Formula	Symmetry	System	Method	Remark	Result	measured
La2Ni4CuSi3	P-4m2	-0.5% biaxial strain in the (110) plane	DFT (PBEsol)	-	density of states N(E) averaged over approximately EF ± 0.2 eV 0.695 states/eV per atom; strain-induced change in total energy 0.174 meV/atom; mean biaxial stress (tension positive) -0.485 GPa	-
Ti4Zn3Al2	C2/m	-	r2SCAN meta-GGA	-	mean Bader basin volume V_Bader of Ti 12.8 Å3; mean Bader basin volume V_Bader of Zn 18.6 Å3; mean Bader basin volume V_Bader of Al 17.2 Å3	-
MnSb2O6 (manganese antimonate)	C2/m	-	HSE06 hybrid DFT	-	calculated VBM–CBM gap 0.06 eV	MnSb2O6 (P321): band gap 1.78 eV (nanostructure, photoacoustic spectroscopy)
Pd4Cu3In	I4/mmm	-	r2SCAN meta-GGA	-	dNN(Pd–Cu) 2.58 Å; dNN(Pd–In) 2.70 Å	-
FrLuPo2	R-3m	-	r2SCAN+rVV10	-	n-type DOS effective mass 0.86 m₀; NC (300 K) 2e+19 per cm³; energy difference between the first and second conduction bands 0.82 eV; valence-band hole effective mass 0.45 m₀; m*_DOS,h 0.98 m₀; effective density of states for holes at T = 300 K 2.4e+19 per cm³	-
GaBN2	P3m1	-	PET-MAD-S 1.6 (machine-learned potential)	-	bulk modulus B0 256 GPa	-
Sr2Mg(BO3)2	C2/m	-	r2SCAN meta-GGA	-	Pugh's ratio B/G 1.97; longitudinal sound velocity vL 6.58 km/s; transverse sound velocity 3.62 km/s; average sound velocity 4.04 km/s; ΘD 535 K; κL,min 1.5 W/(m·K)	-
Ta4Rh4Ga2BiSb	I-4	-	B3LYP	-	calculated direct gap Eg,dir 1.685 eV; G_Hill 67.00 GPa; modulus of elasticity (Hill average) 176.8 GPa; second-order elastic constant C11 236.5 GPa; second-order elastic constant C12 128.8 GPa; second-order elastic constant C13 126.7 GPa	-
Sr2Ni3	P-3m1	-	r2SCAN+rVV10	-	elastic constant C11 124 GPa; elastic constant C12 43.1 GPa; elastic constant C13 7.6 GPa; elastic constant C33 56.2 GPa; elastic constant C44 4.7 GPa; elastic constant C14 -0.8 GPa	-
ZnAlAsSe	R3m	Se vacancy, under the most favorable growth conditions for the defect	r2SCAN with HSE06 band edges	further charges may be stable	formation energy with the Fermi level at midgap 2.36 eV	-
RbNa3Ag2Sb2	Pm	-	r2SCAN+rVV10	-	E(VB) − E(VB−1) 0.07 eV	-
AlBN2	Aem2	-	DFT-LDA	-	calculated VBM–CBM gap 2.18 eV	-